Computed values

We ran r²SCAN with spin-orbit coupling on GeSb2Te4 [R3m] and found that its r2SCAN+SOC band gap is 0.00 eV. When TiW2O6 [P4_2/mnm] is calculated with HSE06, the calculated band gap is 0.00 eV. When VAl3B4 [R-3m] is calculated with PBEsol, fully quasi-harmonic, the average linear CTE at 300 K from full quasi-harmonic PBEsol calculations is 12.5 ppm/K. We ran PBEsol on Sc3InAlN5 [Cm] (+3.6% biaxial strain in the (100) plane) and found that its hole effective mass (harmonic mean over directions) is 0.531 m₀. As measured, unstrained BN (cubic, F-43m) has a thermal conductivity of 6 W/(cm K) (300 K). We ran PBEsol on c-BN (+2.4% uniaxial strain along [110]) and found that its frequency of the lowest Γ-point optical mode (negative values denote imaginary frequencies) is 989.2 cm^-1, its mean phonon thermal conductivity κ_ph at a temperature of 300 K is 772.9 W/m·K and its average lattice thermal conductivity of the isotopically pure crystal at 300 K is 1623 W/m·K. When Ca5Sn3 [P63/mcm] is calculated with r²SCAN+rVV10, the crystal density is 3.63 g/cc, the cohesive energy per atom is 3.41 eV per atom and the DOS at the Fermi level is 0.756 per eV per atom. We ran PBEsol on HSE06 bands + spin-orbit coupling on MgGeN2 [R-3m] (+1.6% uniaxial strain along [0001]) and found that its orientation-averaged electron mobility at 300 K is 402.5 cm² V⁻¹ s⁻¹, its electron mobility parallel to the applied stress at 300 K is 314.9 cm² V⁻¹ s⁻¹, its electron mobility μ_e at 300 K averaged over directions normal to the stress axis is 446.2 cm² V⁻¹ s⁻¹, its hole mobility at 300 K averaged over x, y and z is 68.90 cm² V⁻¹ s⁻¹, its μ_h along the stress axis at 300 K is 16.33 cm² V⁻¹ s⁻¹ and its μ_p (⊥ stress, avg., 300 K) is 95.19 cm² V⁻¹ s⁻¹. When In2GaPAs2 [P3m1] is calculated with MACE-MPA-0 (machine-learned potential) (remark: without LO-TO splitting), the highest-frequency Γ mode without LO–TO splitting is 306 cm^-1. As measured, MoP (P-6m2) has a bulk modulus of 213 GPa (WC-type hexagonal, powder, 300 K, high-pressure synchrotron XRD). We ran PBEsol, Reuss's bound at 300 K on WC-type MoP and found that its PBEsol Reuss bulk modulus K_R at 300 K is 227 GPa. We ran PBEsol on Cd2SSe [P-4m2] (-2.4% biaxial strain in the (001) plane, other dimensions held) and found that its electron effective mass is 0.08 m₀. When SrTe2Cl [Cmcm] is calculated with r²SCAN+rVV10, from the Fermi surface, the average plasma frequency is 6.49 eV. When SrTaS3 [Pma2] is calculated with r²SCAN+rVV10, the crystal density is 5.39 g/cc, the energy above the lowest-energy combination of other phases is 90 meV per atom, the cohesive energy per atom is 5.54 eV per atom and the DOS at the Fermi level is 0.60 per eV per atom. When La4Ge3 [I-43d] is calculated with PBE, the crystal density is 6.22 g/cc, the energy above the lowest-energy combination of other phases is -31 meV per atom, the cohesive energy per atom is 4.84 eV per atom and the DOS at the Fermi level is 0.05 per eV per atom. As measured, GaP (zincblende, F-43m) at ambient pressure has a band gap of 2.27 eV (300 K). We ran GW (G0W0@PBE) on GaP (at 1.5 GPa) and found that its calculated band gap is 2.16 eV. When SrPb3Ti4O12 [I4mm] (temperature: 300, bands: hse06, carriers: holes, doping: 19) is calculated with phonons at Γ and the response to a field (r²SCAN), the relative permittivity ε_r (static, AMSET input) is 40.1 and the effective polar-mode energy E_po is 62 meV. When Sc2Ir3AuZn2 [P4/mmm] is calculated with PBEsol, the V/N is 15.2 A^3/atom.